crystal  space group  case  method  result  measured
MnPd3Cu4  Immm  -  GGA-PBEsol  magnetization M 0.54 μB/atom  -
IrSiSe  P21/c  -  r2SCAN meta-GGA  average nearest-neighbor distance at the 4-coordinate Se site 2.538 angstrom  -
Na5CuO4  C2/m  -  r2SCAN meta-GGA  E_form -1.26 eV per atom  -
titanium iron iridium antimonide (Ti2FeIrSb2)  #160  -  r2SCAN meta-GGA  density of states at the Fermi energy including spin-orbit interaction 0.39 per eV per atom  -
Gd2Au2Sn intermetallic  #127  -  HSE06 hybrid DFT  calculated band gap 0.00 eV  -
La3TiSb5  P63/mcm  -  r2SCAN+rVV10  D(EF) 0.31 per eV per atom  -
CrVO4-type TlPO4  -  conduction electrons  r2SCAN + SOC  900 K Seebeck coefficient when doped to 1e+18 carriers per cubic centimeter -498 uV/K; 900 K Seebeck coefficient when doped to 1e+19 carriers per cubic centimeter -303 uV/K; 900 K Seebeck coefficient when doped to 1e+20 carriers per cubic centimeter -129 uV/K  -
NbNiPt14 intermetallic  #123  -  r2SCAN meta-GGA  abs(CQ) for Ni 33.4 MHz; frequency of the uppermost Ni NQR line 16.7 MHz  -
zirconium tantalum niobium germanide (Zr2TaNbGe2)  #71  -3% biaxial strain in the (001) plane  PET-OMat-S (machine-learned potential)  lowest zone-center optical phonon frequency (negative if imaginary) 120.3 cm-1  -
BaLaAuTe3  Cmcm  -  r2SCAN+rVV10  calculated band gap 1.11 eV  -
KAgF3  Pnma  -  r2SCAN meta-GGA  maximum spin moment within an atomic sphere 0.46 Bohr magnetons; average spin splitting within 1 eV below the valence band maximum 0.003 eV; average spin splitting in the lowest 1 eV of unoccupied states 0.00 eV; energy change from the most favourable altermagnetic order to the most favourable competing order 0.4 meV per magnetic atom  ordered moment = 0.47 μB (orthorhombic distorted perovskite, for Ag, 2 K, powder neutron diffraction)
lithium barium plutonium oxide (LiBa3Pu2O9)  #8  -  r2SCAN meta-GGA  calculated band gap 0.70 eV  -